Y6NiRu5 (Cmmm) by DFT-r2SCAN → energy above hull 24 meV/atom, cohesive energy 5.39 eV/atom, states at Fermi level 0.55 per eV per atom, unenhanced Sommerfeld coefficient 15.4 mJ/(mol K²), density 7.80 g/cm³
Heusler Co2TiSi by DFT-r2SCAN → energy above hull 0.0 meV/atom, cohesive energy 5.39 eV/atom, states at Fermi level 0.20 per eV per atom, unenhanced Sommerfeld coefficient 1.88 mJ/(mol K²), density 6.90 g/cm³
HfZr8 (P6/mmm) by DFT-r2SCAN → energy above hull 0.0 meV/atom, cohesive energy 5.77 eV/atom, states at Fermi level 0.78 per eV per atom, unenhanced Sommerfeld coefficient 16.56 mJ/(mol K²), density 7.29 g/cm³, formation energy with spin-orbit coupling -0.010 eV/atom
TiRu2P3 (P21/c) by PET-MAD, harmonic, at constant volume, on a structure that the potential relaxed and DFT didn't → harmonic heat capacity at 298 K by a learned potential 132.0 J/(mol K)
Rb3Pd2O4 (Cmcm) by DFT-r2SCAN → energy above hull 0.0 meV/atom, cohesive energy 3.55 eV/atom, states at Fermi level 0.39 per eV per atom, unenhanced Sommerfeld coefficient 8.37 mJ/(mol K²), density 5.06 g/cm³
TiV3S8 (P63mc) by DFT-r2SCAN → energy above hull 83 meV/atom, cohesive energy 4.61 eV/atom, states at Fermi level 0.18 per eV per atom, unenhanced Sommerfeld coefficient 5.3 mJ/(mol K²), density 3.44 g/cm³
K2PdAs2 (Cmcm) by r2SCAN+rVV10 → vibrational entropy (50 K) 34.5 J/(mol K), vibrational entropy (100 K) 87.0 J/(mol K), vibrational entropy (200 K) 161.0 J/(mol K), vibrational entropy (298 K) 208.0 J/(mol K), vibrational entropy (600 K) 293.5 J/(mol K), vibrational entropy (1000 K) 357.0 J/(mol K)
SrCa2Zn3 (P4/mmm) by DFT-r2SCAN → energy above hull 42 meV/atom, cohesive energy 1.93 eV/atom, states at Fermi level 0.68 per eV per atom, unenhanced Sommerfeld coefficient 9.66 mJ/(mol K²), density 3.88 g/cm³
La3RhIn (C2/m) by DFT-r2SCAN → energy above hull 74 meV/atom, cohesive energy 4.49 eV/atom, states at Fermi level 0.87 per eV per atom, unenhanced Sommerfeld coefficient 10.30 mJ/(mol K²), density 6.73 g/cm³
PrRhSi (P4/nmm) by PBEsol+DMFT → electronic heat capacity coefficient γ 5.601 mJ/(mol K²)
magnesium metagermanate ilmenite (MgGeO3) by DFT-PBEsol → mean linear thermal expansion coefficient at 300 K 7.490 10⁻⁶/K, thermal expansion coefficient across the c axis at 300 K 6.679 10⁻⁶/K, thermal expansion coefficient along the c axis at 300 K 9.113 10⁻⁶/K, mean Grüneisen parameter at 300 K 1.300, heat capacity at constant pressure at 300 K 90.30 J/(mol K), entropy at 298.15 K 71.20 J/(mol K); vs observed: linear thermal expansion coefficient 7.77 10⁻⁶/K (333 K, X-ray powder diffraction), linear thermal expansion coefficient 6.84 10⁻⁶/K (in the basal plane, 315 K, X-ray powder diffraction); MgGeO3 (phase not stated): standard entropy 70.5 J/(mol K) (298 K)
Ag2CoF5 (Pbam) by r2SCAN+U+rVV10 → energy above hull 21 meV/atom, states at Fermi level 0.58 per eV per atom, unenhanced Sommerfeld coefficient 10.88 mJ/(mol K²), density 6.37 g/cm³
chalcopyrite lithium gallium selenide (LiGaSe2), element: Se by a learned potential, harmonic, on a structure that the potential relaxed and DFT didn't → ratio of the lowest phonon gap's upper edge to its lower (1 if there is no gap) by a learned potential 1.19, zero-point energy by a learned potential 38.3 meV per atom, vibrational entropy at 298 K by a learned potential 125.6 J/(mol K), mean frequency of Se's vibrations by a learned potential 148 cm⁻¹, root-mean-square displacement of Se along one axis at 298 K by a learned potential 0.111 Å
Pd8AuBi2 (Imm2) by DFT-r2SCAN → energy above hull 60 meV/atom, cohesive energy 3.86 eV/atom, states at Fermi level 0.52 per eV per atom, unenhanced Sommerfeld coefficient 13.4 mJ/(mol K²), density 12.76 g/cm³, formation energy with spin-orbit coupling -0.114 eV/atom
Np2PH2Se (P-3m1) by DFT-r2SCAN → cohesive energy 4.44 eV/atom, states at Fermi level 0.41 per eV per atom, unenhanced Sommerfeld coefficient 5.76 mJ/(mol K²), density 9.69 g/cm³, formation energy with spin-orbit coupling -1.199 eV/atom
HfTaB3 (Cmcm) by DFT-r2SCAN → energy above hull 18 meV/atom, cohesive energy 7.56 eV/atom, states at Fermi level 0.14 per eV per atom, unenhanced Sommerfeld coefficient 1.60 mJ/(mol K²), density 12.51 g/cm³, formation energy with spin-orbit coupling -0.981 eV/atom
HfTi4Te8 (C2) by r2SCAN+rVV10 → energy above hull 77 meV/atom, cohesive energy 4.39 eV/atom, states at Fermi level 0.49 per eV per atom, unenhanced Sommerfeld coefficient 14.9 mJ/(mol K²), density 6.56 g/cm³, formation energy with spin-orbit coupling -0.812 eV/atom
Hf3Ru2Ag (P4/mmm) by DFT-r2SCAN → energy above hull 78 meV/atom, cohesive energy 6.29 eV/atom, states at Fermi level 0.43 per eV per atom, unenhanced Sommerfeld coefficient 6.12 mJ/(mol K²), density 13.14 g/cm³, formation energy with spin-orbit coupling -0.542 eV/atom
Zr3P (P4_2/n) by DFT-r2SCAN → energy above hull 0.0 meV/atom, cohesive energy 6.06 eV/atom, states at Fermi level 0.72 per eV per atom, unenhanced Sommerfeld coefficient 6.76 mJ/(mol K²), density 6.41 g/cm³
Rb4CdCl6 (R-3c) by r2SCAN+rVV10 → vibrational entropy (50 K) 84 J/(mol K), vibrational entropy (100 K) 207 J/(mol K), vibrational entropy (200 K) 374 J/(mol K), vibrational entropy (298 K) 478 J/(mol K), vibrational entropy (600 K) 668 J/(mol K), vibrational entropy (1000 K) 807 J/(mol K)
ScHf3Te8 (R-3m) by r2SCAN+rVV10 → energy above hull 23 meV/atom, cohesive energy 4.71 eV/atom, states at Fermi level 0.22 per eV per atom, unenhanced Sommerfeld coefficient 6.1 mJ/(mol K²), density 7.04 g/cm³, formation energy with spin-orbit coupling -1.018 eV/atom
TiGeO4 (I-4m2) by DFT-r2SCAN → isochoric heat capacity (50 K) 7.8 J/(mol K), isochoric heat capacity (100 K) 32.4 J/(mol K), isochoric heat capacity (200 K) 78.6 J/(mol K), isochoric heat capacity (298 K) 105.6 J/(mol K), isochoric heat capacity (600 K) 135.6 J/(mol K), isochoric heat capacity (1000 K) 144.0 J/(mol K)
K2MgSnTe4 (I-42m) by r2SCAN+rVV10 → vibrational entropy (50 K) 68.0 J/(mol K), vibrational entropy (100 K) 159.2 J/(mol K), vibrational entropy (200 K) 280.0 J/(mol K), vibrational entropy (298 K) 356.0 J/(mol K), vibrational entropy (600 K) 492.8 J/(mol K), vibrational entropy (1000 K) 594.4 J/(mol K)
ordered Mg0.2Zn0.8Pd (P4/mmm) by DFT-r2SCAN → energy above hull 7 meV/atom, cohesive energy 3.43 eV/atom, states at Fermi level 0.23 per eV per atom, unenhanced Sommerfeld coefficient 1.06 mJ/(mol K²), density 9.52 g/cm³
AgCuAl2O4 (P-6m2) by DFT-r2SCAN → isochoric heat capacity (50 K) 20.0 J/(mol K), isochoric heat capacity (100 K) 50.4 J/(mol K), isochoric heat capacity (200 K) 106.4 J/(mol K), isochoric heat capacity (298 K) 142.4 J/(mol K), isochoric heat capacity (600 K) 181.6 J/(mol K), isochoric heat capacity (1000 K) 192.8 J/(mol K)
HfZrNbPd (P4mm) by DFT-r2SCAN → energy above hull 44 meV/atom, cohesive energy 5.99 eV/atom, states at Fermi level 0.79 per eV per atom, unenhanced Sommerfeld coefficient 7.40 mJ/(mol K²), density 10.2 g/cm³, formation energy with spin-orbit coupling -0.342 eV/atom
amorphous Zr0.79La0.21OxNy (N/(N+O) = 0.11) by r2SCAN+rVV10 (remark: a learned potential made the glass) → vibrational entropy at 300 K 2.45 k_B per atom, zero-point energy 64.3 meV/atom
Ti5C3Si2 (C2/m) by PBEsol+DMFT → electronic heat capacity coefficient γ 6.44 mJ/(mol K²)
K4FeNp3O12 (Im-3m) by DFT-r2SCAN → energy above hull 51 meV/atom, cohesive energy 5.42 eV/atom, states at Fermi level 0.24 per eV per atom, unenhanced Sommerfeld coefficient 11.2 mJ/(mol K²), density 6.28 g/cm³, formation energy with spin-orbit coupling -2.701 eV/atom
Cu2ZnSiSeS3 (Cm) by DFT-r2SCAN → vibrational entropy (50 K) 26.4 J/(mol K), vibrational entropy (100 K) 78.4 J/(mol K), vibrational entropy (200 K) 169.6 J/(mol K), vibrational entropy (298 K) 236.8 J/(mol K), vibrational entropy (600 K) 368.0 J/(mol K), vibrational entropy (1000 K) 468.0 J/(mol K)
amorphous Co63B19Fe13Cr5 by DFT-r2SCAN (remark: a learned potential made the glass) → vibrational entropy at 300 K 3.05 k_B per atom, zero-point energy 48.0 meV/atom
Ca5Pt4 (C2/m) by DFT-r2SCAN → energy above hull 28 meV/atom, cohesive energy 4.59 eV/atom, states at Fermi level 0.27 per eV per atom, unenhanced Sommerfeld coefficient 5.76 mJ/(mol K²), density 7.58 g/cm³, formation energy with spin-orbit coupling -0.867 eV/atom